{"formula": "monoclinic BiNa2AsTe4", "sg": "P2/m, no. 10", "xc": "r²SCAN+rVV10", "energy of formation [eV per atom]": -0.51}
{"formula": "rhombohedral TcWCu2O6", "sg": "R-3, no. 148", "xc": "r²SCAN+U", "energy of formation [eV per atom]": -1.49}
{"formula": "rhombohedral Ga2Au3Cu3", "sg": "R32, no. 155", "xc": "DFT (r2SCAN)", "energy of formation [eV per atom]": -0.04}
{"formula": "monoclinic PuSrK2O4", "sg": "P2/m, no. 10", "xc": "DFT (r2SCAN)", "energy of formation [eV per atom]": -2.67}
{"formula": "monoclinic Nb3O5", "sg": "Cc, no. 9", "xc": "DFT (r2SCAN)", "energy of formation [eV per atom]": -2.55}
{"formula": "monoclinic AlIn2LaS6", "sg": "C2/c, no. 15", "xc": "r²SCAN+rVV10", "energy of formation [eV per atom]": -1.25}
{"formula": "triclinic C10H22I2N10NiS2", "sg": "P-1, no. 2", "xc": "r²SCAN+rVV10", "energy of formation [eV per atom]": -0.11}
{"formula": "tetragonal Al3CuRu", "sg": "I4mm, no. 107", "xc": "DFT (PBEsol)", "energy of formation [eV per atom]": -0.42}
{"formula": "PdPtTe2", "sg": "P-3m1", "case": "1 + 1 superlattice", "xc": "SCAN", "energy of formation [eV per atom]": -0.38}
{"formula": "rhombohedral PtPdTiTe3Se3", "sg": "R3, no. 146", "xc": "optB88-vdW", "energy of formation [eV per atom]": -0.51}
{"formula": "rhombohedral Ni3S2", "sg": "R32, no. 155", "xc": "DFT (PBEsol)", "energy of formation [eV per atom]": -0.46, "expt.": "formation enthalpy -210 kJ/mol, or -0.43 eV/atom"}
{"formula": "InBiTeSe", "sg": "R-3m", "case": "2 + 2 superlattice", "xc": "DFT (PBEsol)", "energy of formation [eV per atom]": -0.30}
{"formula": "tetragonal BaLi2Cl4", "sg": "I-42d, no. 122", "xc": "r²SCAN+rVV10", "energy of formation [eV per atom]": -2.45}
{"formula": "Al4(P2S6)3", "sg": "C2", "xc": "r²SCAN+rVV10", "energy of formation [eV per atom]": -0.63}
{"formula": "monoclinic Au2Y2S3O", "sg": "Pm, no. 6", "xc": "DFT-LDA", "remark": "doubtful: it includes the strain energy of another functional's geometry", "energy of formation [eV per atom]": -1.58}
{"formula": "MgTi2C", "sg": "R-3m", "xc": "RPA@PBEsol", "remark": "doubtful: it includes the strain energy of another functional's geometry", "energy of formation [eV per atom]": -0.49}
{"formula": "rhombohedral Sn3AgAu3", "sg": "R-3, no. 148", "xc": "DFT-LDA", "remark": "doubtful: it includes the strain energy of another functional's geometry", "energy of formation [eV per atom]": -0.08}
{"formula": "orthorhombic Ag2Ca2Si", "sg": "Immm, no. 71", "xc": "DFT (r2SCAN)", "energy of formation [eV per atom]": -0.34}
{"formula": "tetragonal Ga4Au3NiCa2", "sg": "P-4m2, no. 115", "xc": "r²SCAN+rVV10", "energy of formation [eV per atom]": -0.55}
{"formula": "monoclinic TiC5H5Cl3", "sg": "P2_1/m, no. 11", "xc": "r²SCAN+rVV10", "energy of formation [eV per atom]": -0.57, "expt.": "formation enthalpy -609.9 kJ/mol (quoted from the NIST WebBook)"}
{"formula": "SrMoxCr1−xO4 (x = 0.75)", "sg": "I4_1/a, no. 88", "case": "randomly substituted solid solution", "xc": "DFT (r2SCAN)", "energy of formation [eV per atom]": -2.71}
{"formula": "cubic Co4VTi", "sg": "F-43m, no. 216", "xc": "r²SCAN-L", "remark": "doubtful: it includes the strain energy of another functional's geometry", "energy of formation [eV per atom]": -0.14}
{"formula": "Ca6FeN5", "sg": "P63/mcm", "xc": "DFT (r2SCAN)", "energy of formation [eV per atom]": -0.95}
{"formula": "orthorhombic Cu2Se", "sg": "Pnma, no. 62", "case": "spin-restricted", "xc": "DFT (r2SCAN)", "energy of formation [eV per atom]": -0.10, "expt.": "Cu2Se (α): formation enthalpy -0.205 eV/atom (298.15 K, direct synthesis calorimetry)"}